Calculated properties

Q: What does WC give for Ga₂Au (space group Fm-3m)?
A: The electronic density of states near the Fermi level (within about 0.2 eV) is 0.311 states/eV per atom and the Fermi-surface average of v_F is 11.25 10⁵ m/s.

Task: estimate the r2SCAN meta-GGA result for CuNb₄SiSb₂ (space group I4/mcm).
Answer: average volume per atom 17.4 Å³/atom

Task: estimate the r2SCAN meta-GGA result for CsCl-type PdLi (space group Pm-3m).
Answer: minimum over directions of the r2SCAN phonon-limited resistivity ρ at room temperature 2.71 micro-ohm cm, ρ_max/ρ_min over crystal directions in r2SCAN 1, Ziman resistivity ρ_e-ph at T = 77 K (r²SCAN) 0.46 micro-ohm cm, temperature coefficient of resistivity (TCR) due to electron-phonon scattering at room temperature, calculated with r2SCAN 0.38 % per K, Drude relaxation time at room temperature (r2SCAN) 35.2 fs and Drude plasma frequency calculated with r2SCAN 7.17 eV

Q: What does r2SCAN meta-GGA give for ordered Sc₀.₅Al₀.₅N (space group R-3m)?
A: The electron effective mass m* is 0.39 m_0.

Task: estimate the AM05 result for Ag2Ga3 (space group P-3m1).
Answer: electronic density of states near the Fermi level (within about 0.2 eV) 0.407 states/eV per atom

Task: estimate the HSEsol result for RhCuRb₂Cl₆ (space group Fm-3m).
Answer: calculated minimum vertical gap between the valence and conduction bands 2.03 eV, ρ 4.04 g/cm^3 and decomposition energy (negative if stable) 37 meV/atom

Task: estimate the isotropic Eliashberg theory in PBEsol result for PtRa₇Na (space group I4mm).
Answer: isotropic Eliashberg T_c 0.0 K

When Na2KSb (cubic, Fm-3m) is measured, the band gap is 1.0 eV (p-type photocathode).
Q: What does GW (G0W0 from PBE) give for Na₂KSb (space group Fm-3m) (at a pressure of 6 GPa)?
A: The calculated electronic band gap is 2.49 eV.

As measured, GaP (F-43m) has a highest zone-centre phonon of 365 cm⁻¹ (zincblende, quoted experimental phonon frequency).
Task: estimate the DFT (PBEsol) result for zinc-blende gallium phosphide (space group F-43m) (remark: without LO-TO splitting).
Answer: maximum zone-center phonon frequency (no LO-TO splitting) 355 cm⁻¹

Task: estimate the r2SCAN+rVV10 result for Bi₂SrS₄ (space group Pnma).
Answer: magnetic moment 0.00 Bohr magnetons per atom

Task: estimate the PET-OMAD-S (machine-learned potential) result for Al₂ScInN₄ (space group R-3m).
Answer: lowest zone-center optical phonon frequency (negative if imaginary) 113.4 cm⁻¹, lattice thermal conductivity at room temperature, averaged over x, y and z 11.24 W m-1 K-1, phonon thermal conductivity κ_ph in the plane normal to c at room temperature 12.82 W m-1 K-1, c-axis component of the lattice thermal conductivity tensor at room temperature 8.085 W m-1 K-1 and directionally averaged lattice thermal conductivity at room temperature without isotope scattering 11.25 W m-1 K-1

Q: What does DFT (PBE) give for Ta₂AgLiO₆ (space group R3) ((0001) plane strained biaxially by -1%) (remark: doubtful)?
A: The hole effective mass (harmonic mean over directions) is 1.778 m_0.

Q: What does DFT (PBE) give for Au₃V (space group Pm-3m)?
A: The maximum on-site magnetic moment is 2.62 μB, the J_s is 0.00 T, the Fermi-level spin polarization magnitude is 0.0 % and the lowest energy among non-FM spin configurations, referenced to FM is -20 meV per magnetic atom.

Task: estimate the r2SCAN meta-GGA result for Ga₂Pd₅Zr (space group I4/mmm).
Answer: average volume per atom 15.2 Å³/atom

Experimentally, unstrained ZnO (zinc blende, F-43m) has a band gap of 3.27 eV.
Task: estimate the r2SCAN meta-GGA result for zinc oxide (space group F-43m) ((001) plane strained biaxially by -1.2%).
Answer: calculated E_g (direct) 1.140 eV

Q: What does G0W0 from r2SCAN give for InZn₂AgS₄ (space group Pmn2₁)?
A: The minimum direct G0W0 band gap (r2SCAN starting point) is 2.45 eV and the minimum direct gap minus fundamental gap from G0W0 on top of r2SCAN is 0.00 eV.

Q: What does DFT (PBEsol) give for K₄HI₃ (space group Pm-3m) (remark: doubtful)?
A: The hole effective mass (harmonic mean over directions) is 4.907 m_0.

Q: What does optB88-vdW give for Zn₂MgSSe₂ (space group I-4m2)?
A: The formation energy is -1.05 eV atom⁻¹.

Q: What does r2SCAN meta-GGA give for scandium chromate (space group Pbcn)?
A: The ρ is 3.16 g/cm^3, the decomposition energy (negative if stable) is 23 meV/atom and the E_coh per atom is 5.49 eV atom⁻¹.

Q: What does r2SCAN+rVV10 give for CdI2-type vanadium diiodide?
A: The maximum on-site magnetic moment is 2.63 μB, the J_s is 0.00 T and the lowest energy among non-FM spin configurations, referenced to FM is -7 meV per magnetic atom.

Q: What does r2SCAN meta-GGA give for gadolinium vanadate (space group I4₁/a)?
A: The formation energy is -3.23 eV atom⁻¹.

Q: What does the Wannier-Mott model (on r2SCAN's masses and permittivity) give for chalcopyrite silver gallium sulfide (space group I-42d)?
A: The calculated electron–hole binding energy counted in the optical gap E_opt is 0.05 eV.

Task: estimate the r2SCAN+U result for Ca2CoO4 (space group P21/c).
Answer: average volume per atom 13.1 Å³/atom

Task: estimate the DFT (PBE) result for rock-salt hafnium carbide (+4.5% [001]/[110] shear strain).
Answer: lowest zone-center optical phonon frequency (negative if imaginary) 406.3 cm⁻¹

Task: estimate the r2SCAN+U result for NiSr₄O₅ (space group R-3m).
Answer: average volume per atom 15.2 Å³/atom

Task: estimate the r2SCAN meta-GGA result for Ti₄CaBa₃O₁₂ (space group I4mm).
Answer: average volume per atom 12.8 Å³/atom

Task: estimate the DFT (PBE) result for vacancy-ordered double perovskite cesium hexachloroplumbate(IV).
Answer: magnetic moment 0.00 Bohr magnetons per atom

Task: estimate the PET-MAD-S 1.6 (machine-learned potential) result for AlIrAgCu (space group P3m1).
Answer: lowest zone-center optical phonon frequency (negative if imaginary) 62.00 cm⁻¹

Q: What does r2SCAN meta-GGA give for NaAlGeO4 (space group P63)?
A: The ε_inf is 2.61.

Task: estimate the DFT-LDA result for the (11-20) facet of AlIn₂PSb₂ (space group P3m1) (8.7 Å thick film) (remark: doubtful: it includes the strain energy of another functional's geometry).
Answer: surface energy γ 0.44 J m⁻²

Task: estimate the r2SCAN+rVV10 result for Ta₂Se (space group P4/nmm).
Answer: ρ 12.94 g/cm^3, E_coh per atom 7.00 eV atom⁻¹ and N(E_F) 0.621 per eV per atom

As measured, MoMnBa2O6 (Fm-3m) has an ordered moment of 3.87 μB (for Mn, 1.5 K, neutron powder diffraction).
Q: What does r2SCAN+U give for double perovskite MoMnBa₂O₆ (space group Fm-3m)?
A: The maximum on-site magnetic moment is 4.22 μB, the J_s is 0.00 T and the lowest energy among non-FM spin configurations, referenced to FM is -12 meV per magnetic atom.